{"compound": "DyMnCu4P3", "space_group": "Pnma, No. 62", "method": "r2SCAN", "energy above the convex hull [meV per atom]": 0.0, "electronic density of states at the Fermi level N(E_F) [per eV per atom]": 0.05, "band value of the electronic specific heat coefficient [mJ/(mol K²)]": 0.99, "density [g/cm³]": 7.32, "total magnetic moment without the 4f contribution [μB per formula unit]": 0.00}
{"compound": "HfTi4Rh5", "space_group": "P4/mmm, No. 123", "method": "r2SCAN", "energy above the convex hull [meV per atom]": 44, "cohesive energy E_c [eV/atom]": 6.03, "electronic density of states at the Fermi level N(E_F) [per eV per atom]": 1.09, "band value of the electronic specific heat coefficient [mJ/(mol K²)]": 25.6, "density [g/cm³]": 9.65, "ΔE_f with SOC [eV/atom]": -0.801}
{"compound": "Ni3RhO6", "space_group": "R-3, No. 148", "method": "r2SCAN+U", "energy above the convex hull [meV per atom]": 137, "electronic density of states at the Fermi level N(E_F) [per eV per atom]": 0.39, "band value of the electronic specific heat coefficient [mJ/(mol K²)]": 9.3, "density [g/cm³]": 6.10}
{"compound": "B19 TiAu", "space_group": "Pmma", "system": "+1.5% biaxial strain in the (001) plane, other dimensions held", "method": "PBEsol+DMFT", "Sommerfeld constant [mJ/(mol K²)]": 16.656}
{"compound": "Ti2GeC MAX phase", "space_group": "P63/mmc, No. 194", "observed": "band gap = 0 eV (a metal, no gap), Sommerfeld coefficient = 4.8 mJ/(mol K²) (at low temperatures, from the heat capacity)", "method": "PBEsol+DMFT at 600 K with a fixed double counting, paramagnetic", "DMFT bandgap E_g in the PM phase [eV]": 0.0, "DFT+DMFT mass enhancement factor": 1.13, "DMFT Sommerfeld coefficient per mole of formula units [mJ/(mol K²)]": 5.3, "maximum instantaneous local moment along a single axis (DMFT) [Bohr magnetons]": 1.57, "largest long-time local moment (z component, paramagnetic DMFT) [Bohr magnetons]": 0.05}
{"compound": "W2Ti", "space_group": "Cmcm, No. 63", "method": "PBEsol+DMFT", "Sommerfeld constant [mJ/(mol K²)]": 6.132}
{"compound": "ZrGeSb", "space_group": "P4/nmm", "method": "r2SCAN", "energy above the convex hull [meV per atom]": 0.0, "cohesive energy E_c [eV/atom]": 4.69, "electronic density of states at the Fermi level N(E_F) [per eV per atom]": 0.32, "band value of the electronic specific heat coefficient [mJ/(mol K²)]": 2.25, "density [g/cm³]": 7.46, "ΔE_f with SOC [eV/atom]": -0.649}
{"compound": "FeNp2N3", "space_group": "Immm, No. 71", "method": "r2SCAN", "energy above the convex hull [meV per atom]": 32, "cohesive energy E_c [eV/atom]": 5.88, "electronic density of states at the Fermi level N(E_F) [per eV per atom]": 0.60, "band value of the electronic specific heat coefficient [mJ/(mol K²)]": 8.46, "density [g/cm³]": 12.23, "ΔE_f with SOC [eV/atom]": -1.251}
{"compound": "CoPd2Pt", "space_group": "R3m", "method": "PBEsol+DMFT", "Sommerfeld constant [mJ/(mol K²)]": 72.32}
{"compound": "MgZn2O3", "space_group": "P-3m1, No. 164", "method": "PBEsol", "lowest optical phonon frequency at Γ (imaginary shown as negative) [cm^-1]": 119.7, "mean linear expansion coefficient α at 300 K [×10⁻⁶ K⁻¹]": 12.51, "basal-plane linear expansion coefficient α_⊥ at 300 K [×10⁻⁶ K⁻¹]": 12.19, "c-axis coefficient of thermal expansion (CTE) at 300 K [×10⁻⁶ K⁻¹]": 13.15, "Grüneisen γ(300 K)": 1.878, "constant-pressure heat capacity (Cp) at 300 K [J/(mol K)]": 126.12}
{"compound": "Sb11Se89 glass", "method": "r2SCAN+rVV10", "S_vib(300 K) [k_B per atom]": 5.45, "energy of zero-point motion [meV per atom]": 23.2}
{"compound": "Hf2SiGeO8", "space_group": "I-4m2", "method": "PBEsol", "mean linear expansion coefficient α at 300 K [×10⁻⁶ K⁻¹]": 2.661, "Grüneisen γ(300 K)": 0.677, "constant-pressure heat capacity (Cp) at 300 K [J/(mol K)]": 211.3, "S(298.15 K) [J/(mol K)]": 202.1}
{"compound": "W3CrB4", "space_group": "Imm2", "system": "-1.5% uniaxial strain along [100]", "method": "PBEsol+DMFT", "Sommerfeld constant [mJ/(mol K²)]": 10.608}
{"compound": "MgSe", "space_group": "R3m", "observed": "MgSe (phase not stated): standard entropy = 62.8 J/(mol K) (298 K)", "method": "r2SCAN+rVV10", "vibrational contribution to the entropy at 50 K [J/(mol K)]": 8.6, "vibrational contribution to the entropy at 100 K [J/(mol K)]": 22.8, "vibrational contribution to the entropy at 200 K [J/(mol K)]": 47.2, "vibrational contribution to the entropy at 298 K [J/(mol K)]": 64.8, "vibrational contribution to the entropy at 600 K [J/(mol K)]": 98.0, "vibrational contribution to the entropy at 1000 K [J/(mol K)]": 123.2}
{"compound": "Fe3TiSn2(PO4)6", "space_group": "R3", "method": "r2SCAN+U", "molar heat capacity at constant volume at 50 K [J/(mol K)]": 115, "molar heat capacity at constant volume at 100 K [J/(mol K)]": 263, "molar heat capacity at constant volume at 200 K [J/(mol K)]": 472, "molar heat capacity at constant volume at 298 K [J/(mol K)]": 601, "molar heat capacity at constant volume at 600 K [J/(mol K)]": 781, "molar heat capacity at constant volume at 1000 K [J/(mol K)]": 850}
{"compound": "K3Sb", "space_group": "P63/mmc, No. 194", "method": "PET-OMAD-S (machine-learned potential)", "S(298.15 K) [J/(mol K)]": 205.40}
{"compound": "bcc Sr", "observed": "Sr (Fm-3m): heat capacity = 26.9 J/(mol K) (288 K); Sr (fcc, Fm-3m): linear thermal expansion coefficient = 23 10⁻⁶/K (293 K), Grüneisen parameter = 1.1 (293 K), standard entropy = 12.5 cal/(mol K)", "method": "r2SCAN", "mean linear expansion coefficient α at 300 K [×10⁻⁶ K⁻¹]": 25.98, "Grüneisen γ(300 K)": 1.085, "constant-pressure heat capacity (Cp) at 300 K [J/(mol K)]": 26.34, "S(298.15 K) [J/(mol K)]": 55.76}
{"compound": "Ni5B2P", "space_group": "I4/mcm, No. 140", "method": "r2SCAN", "energy above the convex hull [meV per atom]": 32, "cohesive energy E_c [eV/atom]": 5.24, "electronic density of states at the Fermi level N(E_F) [per eV per atom]": 0.44, "band value of the electronic specific heat coefficient [mJ/(mol K²)]": 8.24, "density [g/cm³]": 7.80}
{"compound": "Ca2HfIr4Ge3", "space_group": "P-4m2, No. 115", "method": "r2SCAN", "energy above the convex hull [meV per atom]": 22, "cohesive energy E_c [eV/atom]": 5.85, "electronic density of states at the Fermi level N(E_F) [per eV per atom]": 0.43, "band value of the electronic specific heat coefficient [mJ/(mol K²)]": 10.0, "density [g/cm³]": 11.07, "ΔE_f with SOC [eV/atom]": -0.767}
{"compound": "CsLi3TiS4", "space_group": "R3m, No. 160", "method": "a learned potential, harmonic, on a structure that the potential relaxed and DFT didn't", "ω_upper/ω_lower of the lowest phonon gap (MLIP, 1 if none)": 1.21, "zero-point energy from a machine-learned potential [meV per atom]": 41.0, "MLIP vibrational entropy S_vib at 298 K [J/(mol K)]": 273.6}
{"compound": "(100)-oriented WRu4Al3 surface", "space_group": "I4/mmm, No. 139", "system": "8.5 Å slab", "method": "PBEsol+DMFT", "Sommerfeld constant [mJ/(mol K²)]": 13.936}
{"compound": "HfZr4C4", "space_group": "I4/m", "method": "r2SCAN, quasi-harmonic to first order, at constant pressure, with the electrons' part, if any", "constant-pressure heat capacity C_p at 300 K computed with the r2SCAN functional [J/(mol K)]": 179.1}
{"compound": "RhSn4", "space_group": "P3121, No. 152", "system": "(11-20) in-plane biaxial strain of -1%", "method": "PBEsol+DMFT", "Sommerfeld constant [mJ/(mol K²)]": 4.210}
{"compound": "Ta3CS3", "space_group": "P21/m, No. 11", "method": "r2SCAN", "energy above the convex hull [meV per atom]": 60, "cohesive energy E_c [eV/atom]": 6.79, "electronic density of states at the Fermi level N(E_F) [per eV per atom]": 0.27, "band value of the electronic specific heat coefficient [mJ/(mol K²)]": 4.41, "density [g/cm³]": 9.54, "ΔE_f with SOC [eV/atom]": -1.024}
{"compound": "Mg3AgGa4", "space_group": "Immm, No. 71", "method": "r2SCAN", "energy above the convex hull [meV per atom]": 97, "cohesive energy E_c [eV/atom]": 2.49, "electronic density of states at the Fermi level N(E_F) [per eV per atom]": 0.29, "band value of the electronic specific heat coefficient [mJ/(mol K²)]": 5.52, "density [g/cm³]": 5.07}
{"compound": "La6Sb3AsSe2", "space_group": "C2/m", "method": "r2SCAN+rVV10", "energy above the convex hull [meV per atom]": 16, "cohesive energy E_c [eV/atom]": 5.35, "electronic density of states at the Fermi level N(E_F) [per eV per atom]": 0.35, "band value of the electronic specific heat coefficient [mJ/(mol K²)]": 10.0, "density [g/cm³]": 6.27, "ΔE_f with SOC [eV/atom]": -1.839}
{"compound": "Sr2Rh2Ge", "space_group": "C2/c, No. 15", "method": "r2SCAN", "energy above the convex hull [meV per atom]": 15, "cohesive energy E_c [eV/atom]": 4.25, "electronic density of states at the Fermi level N(E_F) [per eV per atom]": 0.60, "band value of the electronic specific heat coefficient [mJ/(mol K²)]": 7.05, "density [g/cm³]": 6.60}
{"compound": "FeCr2S4", "space_group": "C2/m, No. 12", "method": "PBEsol+DMFT", "Sommerfeld constant [mJ/(mol K²)]": 16.268}
{"compound": "Sr2Pd3In2", "space_group": "C2/m, No. 12", "method": "r2SCAN", "energy above the convex hull [meV per atom]": 109, "cohesive energy E_c [eV/atom]": 3.56, "electronic density of states at the Fermi level N(E_F) [per eV per atom]": 0.54, "band value of the electronic specific heat coefficient [mJ/(mol K²)]": 8.89, "density [g/cm³]": 7.20}
{"compound": "TiIr5Ga4", "space_group": "P4/mmm, No. 123", "method": "r2SCAN", "energy above the convex hull [meV per atom]": 94, "cohesive energy E_c [eV/atom]": 5.70, "electronic density of states at the Fermi level N(E_F) [per eV per atom]": 0.44, "band value of the electronic specific heat coefficient [mJ/(mol K²)]": 10.4, "density [g/cm³]": 15.15, "ΔE_f with SOC [eV/atom]": -0.514}
{"compound": "Sb2Si3O9", "space_group": "P63/m, No. 176", "method": "r2SCAN+rVV10", "molar heat capacity at constant volume at 50 K [J/(mol K)]": 42, "molar heat capacity at constant volume at 100 K [J/(mol K)]": 99, "molar heat capacity at constant volume at 200 K [J/(mol K)]": 181, "molar heat capacity at constant volume at 298 K [J/(mol K)]": 232, "molar heat capacity at constant volume at 600 K [J/(mol K)]": 304, "molar heat capacity at constant volume at 1000 K [J/(mol K)]": 330}
{"compound": "FeAlB", "space_group": "Pmma, No. 51", "method": "r2SCAN", "energy above the convex hull [meV per atom]": 135, "cohesive energy E_c [eV/atom]": 4.96, "electronic density of states at the Fermi level N(E_F) [per eV per atom]": 0.33, "band value of the electronic specific heat coefficient [mJ/(mol K²)]": 2.31, "density [g/cm³]": 5.34}